[hybrid DFT (HSE06)] Na2PtSe2 in Cmc21: theoretical minimum direct band gap = 2.42 eV
[r²SCAN+U] CsCo2F7 in Pmma: theoretical minimum direct band gap = 2.53 eV
[HSEsol] NaZnP in P63/mmc: theoretical minimum direct band gap = 1.92 eV, D_calc = 3.35 g/cc, E_hull (compound itself excluded from the hull) = -91 meV atom⁻¹
[hybrid DFT (HSE06)] CaHgF4 in Cmmm: theoretical minimum direct band gap = 4.53 eV, D_calc = 5.31 g/cc, E_hull (compound itself excluded from the hull) = 30 meV atom⁻¹
[hybrid DFT (HSE06)] Ag2TeI6 in C2: theoretical minimum direct band gap = 2.03 eV
[hybrid DFT (HSE06)] Cs2ZnO2 in I4/mmm: theoretical minimum direct band gap = 3.52 eV
[hybrid DFT (HSE06)] RbGe2Cl5 in Ama2: theoretical minimum direct band gap = 3.84 eV
[hybrid DFT (HSE06)] K2Al2As2O7 in R-3m: theoretical minimum direct band gap = 5.84 eV
[r²SCAN+rVV10] KAuI2 in I4/mcm: theoretical minimum direct band gap = 3.22 eV
[PBE0] Mn2FeAsO6 in R3: theoretical minimum direct band gap = 3.35 eV, D_calc = 5.31 g/cc
[r²SCAN+rVV10] NaPaKr2Cl6 in Fm-3m: theoretical minimum direct band gap = 2.88 eV
[hybrid DFT (HSE06)] Li2GaAlO4 in Pc: theoretical minimum direct band gap = 6.07 eV
[hybrid DFT (HSE06)] OsAsTe in P21/c: theoretical minimum direct band gap = 2.20 eV
[hybrid DFT (HSE06)] Ar2LaInF6 in Fm-3m: theoretical minimum direct band gap = 8.55 eV, D_calc = 4.19 g/cc, E_hull (compound itself excluded from the hull) = 89 meV atom⁻¹
[DFT (PBE)] Ag2TeSe in Pca21: theoretical minimum direct band gap = 0.49 eV
[DFT (r2SCAN)] Na2PtO3 in Fddd: theoretical minimum direct band gap = 2.07 eV
[hybrid DFT (HSE06)] Rb2PtHg in Fm-3m: theoretical minimum direct band gap = 0.71 eV
[DFT (PBE)] monoclinic K2TeI6: theoretical minimum direct band gap = 1.88 eV
[hybrid DFT (HSE06)] LiGaN in P-3m1: theoretical minimum direct band gap = 2.85 eV, D_calc = 4.74 g/cc
[hybrid DFT (HSE06)] RbNaCdTe2 in I-4m2: theoretical minimum direct band gap = 1.85 eV
[hybrid DFT (HSE06)] LaAgTiO4 in P4/nmm: theoretical minimum direct band gap = 3.13 eV, D_calc = 6.37 g/cc, E_hull (compound itself excluded from the hull) = 78 meV atom⁻¹
[DFT (r2SCAN)] UO3 in P6322: theoretical minimum direct band gap = 1.67 eV; vs measured: UO3 (P21): band gap 2.17 eV (experimental value quoted from Idriss)
[r²SCAN+rVV10] Ruddlesden–Popper Cs2SnI2Cl2: theoretical minimum direct band gap = 1.64 eV; vs measured: optical gap 2.62 eV
[hybrid DFT (HSE06)] RaThBr6 in C2/m: theoretical minimum direct band gap = 4.29 eV
[DFT (r2SCAN)] Na3AsS4 in Pmn21: theoretical minimum direct band gap = 2.24 eV
[hybrid DFT (HSE06)] Ba2LuAsO6 in Fm-3m: theoretical minimum direct band gap = 5.14 eV, D_calc = 7.70 g/cc, E_hull (compound itself excluded from the hull) = 75 meV atom⁻¹
[hybrid DFT (HSE06)] MnF3 in C2/c: theoretical minimum direct band gap = 2.38 eV, D_calc = 3.41 g/cc; vs measured: density 3.701 g/cm³ (monoclinic, VF3 type, powder, 291 K, X-ray diffraction)
[hybrid DFT (HSE06)] Na3AlBr6 in C2: theoretical minimum direct band gap = 4.90 eV
[hybrid DFT (HSE06)] Fr2CeI4Br2 in C2/m: theoretical minimum direct band gap = 1.91 eV
[DFT (r2SCAN)] Na4CoS4 in P-421c: theoretical minimum direct band gap = 0.66 eV
[hybrid DFT (HSE06)] Li3Au2I5 in C222: theoretical minimum direct band gap = 3.08 eV, bandgap calculated with spin–orbit coupling (SOC) = 2.98 eV
[HSEsol] KLiCdS2 in I-4m2: theoretical minimum direct band gap = 2.91 eV, D_calc = 3.27 g/cc, E_hull (compound itself excluded from the hull) = 15 meV atom⁻¹